formula & space group & system & measured & theory & volume per atom [Å³/atom] \\
\hline
rhombohedral Gd1 Na1 Se2 & R-3m & (0001) biaxial strain, ε = -1.6% & - & HSE06 & 26 \\
trigonal Ag1 Sc1 Se2 & P-3m1 & - & - & PET-OMAD-S (machine-learned potential) & 21 \\
monoclinic Ga1 I4 Y1 & C2/m & - & - & r²SCAN+rVV10 & 40 \\
borazine (BNH2) & - & under an applied pressure of 0.5 GPa & BNH2 (P43212) at ambient pressure: volume 10.14 Å³/atom (diffraction) & HSE06+D3(BJ) & 9 \\